First-principles data

DFT-PBEsol gives CaZnSSe (P63mc, #186) a calculated minimum direct band gap of 1.571 eV.

DFT (r2SCAN) gives intermetallic Fe7Al (I4/mmm, #139) a ρ_calc of 7.31 g/cm3.

r2SCAN+rVV10 gives C11H17N5O (P-1, #2) an energy above the ground-state hull of 177 meV/atom, a cohesive energy E_c of 4.58 eV per atom and a ρ_calc of 1.42 g/cm3.

DFT (r2SCAN) predicts that Ti2InC MAX phase has an electrical resistivity at 300 K of 12.0 μΩ-cm. Measurements on Ti2InC (P63/mmc) find a resistivity of 20 μΩ cm (polycrystal, 295 K).

optB88-vdW gives CsLiGeF6 (P312, #149) (biaxially strained by -3% in the (0001) plane) a volume of 16.1 A^3/atom.

r2SCAN+D3 gives CdI2-type GeI2 a cell length a of 4.233 Å and a lattice parameter c of 6.937 Å. In the lab, it shows a = 4.249 Å (CdI2 type).

r2SCAN+rVV10 with HSE06 band edges predicts that a vacant Se site (Va_Se) in Sb4Se3S3 (P21/m, #11) (at (0.82, 0.25, 0.71), Wyckoff 2e, for the growth condition that minimizes the defect's E_f) (remark: further charges may be stable) has a formation energy with the Fermi level at midgap of 0.67 eV.

DFT (r2SCAN) predicts that calcium ruthenium iridium silicide (Ca2RuIr3Si4) (P-4m2, #115) has an electric field gradient (EFG) V_zz at calcium nuclei of 0.45 ×10²¹ V/m², an EFG asymmetry parameter η at the Ca site of 0.01, an abs(C_Q) for Ca of 0.443 MHz, a highest NQR transition frequency for Ca of 0.095 MHz, an electric field gradient (EFG) V_zz at ruthenium nuclei of 10.1 ×10²¹ V/m² and an EFG asymmetry parameter η at the Ru site of 0.00.

DFT-PBEsol gives niobium tantalum nitride (Nb2TaN3) (I4/mmm, #139) (constrained to the Nb2VN3 lattice) a density of states within about 0.2 eV of the Fermi energy of 0.413 states/eV per atom.

r2SCAN+U predicts that Ca2YWO6 (P21/c) has a C46 of 1.4 GPa.

r2SCAN with spin–orbit coupling predicts that HfZrFeRu (F-43m) has a Ru orbital magnetic moment (spin quantization axis along a) of 0.003 Bohr magnetons.

hybrid DFT (HSE06) gives AgCrNpO6 (P-31c) a calculated single-spin-channel band gap of 3.39 eV.

hybrid DFT (HSE06) gives cubic InN (+2.4% biaxial (001) strain at constant perpendicular cell length) a calculated minimum direct band gap of 0.242 eV. In experiments on unstrained InN (zincblende, F-43m), the band gap is 0.61 eV (direct).

r2SCAN+rVV10 predicts that TiP3N6 (Pnnm, #58) has a ΔE_f of -0.66 eV per atom.

DFT (r2SCAN) gives zirconium silicide (Zr3Si) (P42/n, #86) a K_0 of 117 GPa.

DFT (r2SCAN) predicts that Zr3NiRhAuAl3 (P-6, #174) has a real part of the relative permittivity at 633 nm of 2.1 and an imaginary dielectric function ε_2(633 nm) of 24.

r2SCAN+rVV10 predicts that Sr8As5S (I-4, #82) has a K_0 of 42 GPa.

MACE-MPA-0 (machine-learned potential) predicts that In2GaBAs4 (I-42m) has a Voigt–Reuss–Hill shear modulus of 26.85 GPa, a polycrystalline Young's modulus (Hill) of 70.47 GPa, a C11 of 86.02 GPa, a C12 of 45.74 GPa, a C13 of 52.26 GPa and a C33 of 92.27 GPa.

r2SCAN with spin–orbit coupling gives intermetallic Ti4MoCo5 (P4/mmm, #123) a magnetization due to electron spin of 0.54 T.

DFT (r2SCAN) gives YB3O6 (Ibam) a m*_DOS (electrons) of 1.1 m_0, a N_C (300 K) of 2.8e+19 cm^-3, an energy separation to the next conduction band of 0.51 eV, a m_h of 2.5 m_0, a m_h* (DOS) of 4.2 m_0 and a N_V (300 K) of 2.2e+20 cm^-3.

r2SCAN+rVV10 gives lanthanum gallium indium oxide (LaGaIn2O6) (R-3, #148) (remark: doubtful) a directional harmonic mean hole mass ⟨1/m_h*⟩⁻¹ of 1.799 m_0.

r2SCAN+rVV10 shifted to the HSE06 gap predicts that LaSbO3 (P21/m) has a calculated absorption onset relative to the band gap of 0.05 eV, a direct absorption onset at α = 10 μm⁻¹ of 3.55 eV, an α at 589 nm (direct transitions only) of 0.00 per μm and an ideal solar cell efficiency for a 0.5 μm thick absorber with direct absorption only of 14.7 %.

DFT-PBEsol predicts that Al substituting for Bi in rhombohedral Bi (1 in 32) (remark: doubtful) has an energy of substitution of 0.82 eV.

DFT (r2SCAN) gives PtCo3 (Pm-3m) (remark: doubtful: it includes the strain energy of another functional's geometry) a ΔE_f of -0.09 eV per atom.

DFT (r2SCAN) predicts that sodium lithium neptunium oxide (Na2LiNpO4) (P2/m, #10) has a ΔE_f of -2.58 eV per atom.

DFT (r2SCAN) predicts that intermetallic MgCu3 (P63/mmc, #194) has a plasma energy ħω_p of 7.45 eV, a root mean square (RMS) electron velocity on the Fermi surface of 10.2 ×10⁵ m/s, a product of electrical resistivity ρ and carrier mean free path λ of 9.45 ×10⁻¹⁶ Ω m², a lowest plasma frequency ω_p of 6.92 eV, a ħω_p (max) of 8.40 eV and a ρ × λ (best axis) of 7.63 ×10⁻¹⁶ Ω m².

r2SCAN+rVV10 gives zirconium nitride (100) (Fm-3m) deposited on barium sulfide (100) (Fm-3m), lattice match 2 (remark: this method failed a lab check: work of separation) a W_sep of 0.661 J m⁻².

DFT (r2SCAN) predicts that rosiaite-type CaSb2O6 has a ΔE_f of -2.07 eV per atom.

r2SCAN+U predicts that Sr2Pb2CuFeO6 (Pnc2, #30) has a ΔE_f of -1.94 eV per atom.

DFT (r2SCAN) predicts that intermetallic Ru3CuGa4 (Pmmm, #47) has an Im ε_inter at ħω = 3 eV of 13 and an Im ε_inter at ħω = 5 eV of 7.6.

DFT (r2SCAN) gives intermetallic TaNi5 (F-43m, #216) a density of states at the Fermi energy including spin-orbit interaction of 0.69 per eV per atom and an E_coh (SOC) of 5.26 eV per atom.

r2SCAN with spin–orbit coupling predicts that Mg2Si2AsP3 (C2, #5) has an undoped electrical conductivity over relaxation time at 900 K of 0.00033 ×10¹⁸ per Ω m s.